Calculated properties

ordered Ta0.5Nb0.5P (P-6m2), (11-20) surface, 6.6 Å thick film | r2SCAN meta-GGA | near-Fermi-level density of states (DOS, window half-width ≈ 0.2 eV) 0.501 states/eV per atom
Sr2SnNbO6 (P4/mmm) | DFT-LDA | near-Fermi-level density of states (DOS, window half-width ≈ 0.2 eV) 0.405 states/eV per atom
Fe2 Ni3 Pd2 Ru1 (Pmm2) | DFT (PBEsol) | near-Fermi-level density of states (DOS, window half-width ≈ 0.2 eV) 1.061 states/eV per atom | spin polarization around the Fermi energy -8.25 % | largest on-site spin moment 3.081 μ_B
cubic antiperovskite MgCNi3 | DFT-LDA | near-Fermi-level density of states (DOS, window half-width ≈ 0.2 eV) 0.859 states/eV per atom
Cu3 Ni1 (P-6m2) | DFT (PBE) | near-Fermi-level density of states (DOS, window half-width ≈ 0.2 eV) 0.535 states/eV per atom | ⟨vF⟩ 5.302 10⁵ m/s
rock-salt TaC (Fm-3m), +3.6% uniaxial strain along [001] | DFT (PBEsol) | near-Fermi-level density of states (DOS, window half-width ≈ 0.2 eV) 0.322 states/eV per atom | ⟨vF⟩ 9.395 10⁵ m/s | ħω_p (directional average) 8.138 eV | bare in-plane plasma frequency ωp,ab 8.223 eV | ħω_p,c 7.966 eV | directionally averaged resistivity–mean free path product 7.085 10⁻¹⁶ Ω m² [expt.: unstrained TaC (Fm-3m): plasma energy = 7.9 eV (fit to optical phase data)]
C1 Hf1 Nb2 (P6_3/mmc) | DFT-LDA | near-Fermi-level density of states (DOS, window half-width ≈ 0.2 eV) 0.952 states/eV per atom
Al1 Ru1 Ti2 (P4/mmm), cell parameters taken from Ti2RuCu | DFT (PBEsol) | near-Fermi-level density of states (DOS, window half-width ≈ 0.2 eV) 0.878 states/eV per atom | ⟨vF⟩ 2.371 10⁵ m/s | modulus of rigidity (Hill average) 70.97 GPa | Young's modulus (Voigt–Reuss–Hill average) 191.0 GPa | C11 294.1 GPa | C12 153.1 GPa